Computed values

Formula	Space group	Case	Theory	Remark	Result	measured
CoPdO2 delafossite	-	-	DFT-r2SCAN	-	mass per unit volume 8.01 g/cc; cohesive energy 4.70 eV atom⁻¹; DOS at the Fermi level 0.125 per eV per atom	-
BeZn2S3	#156	-	PET-OMat-S+D3(BJ) (machine-learned potential)	-	elastic stiffness coefficient c44 33.12 GPa; isotropic Poisson ratio (VRH) 0.295; longitudinal wave speed cL in a polycrystal 5.992 km/s; polycrystalline transverse sound velocity 3.231 km/s; θD from the mean sound velocity 412.9 K	-
γ-CuBr	-	pressure: 1 GPa	GFN1-xTB (tight binding)	-	calculated lowest direct band-gap energy E_dir 2.203 eV	CuBr (cubic, F-43m) at ambient pressure: band gap 2.94 eV (293 K)
In3P2As	I-4m2	-	GFN1-xTB (tight binding)	without LO-TO splitting	highest phonon wavenumber at q = 0 (without LO–TO splitting) 339 cm-1	-
zinc-blende SiC	-	-	GW (G0W0 from PBE)	-	calculated lowest direct band-gap energy E_dir 5.610 eV	smallest direct gap 6.0 eV (3C, 298 K)
MoTeSe	#186	-	rev-vdW-DF2	-	V/N 22.8 Å3/atom	-
Lu3In3GeF22	#148	-	DFT-r2SCAN	-	ε_inf 2.09; min ω_opt(Γ) 50 cm-1; top of the phonon spectrum at Γ with the LO–TO correction applied 657 cm-1	-
fcc Ca	-	-	DFT-PBEsol	-	N(E) within ~0.4 eV of EF 1.177 states/eV per atom; Voigt–Reuss–Hill shear modulus 8.30 GPa; Young's modulus E in the Hill approximation 21.58 GPa; elastic stiffness coefficient c11 22.86 GPa; elastic stiffness coefficient c12 15.53 GPa; elastic stiffness coefficient c44 14.21 GPa	shear modulus 7.85 GPa (fcc (A1)), Young's modulus 20 GPa (fcc), C11 27.8 GPa (inelastic neutron scattering), C12 18.22 GPa (inelastic neutron scattering), C44 16.3 GPa (inelastic neutron scattering)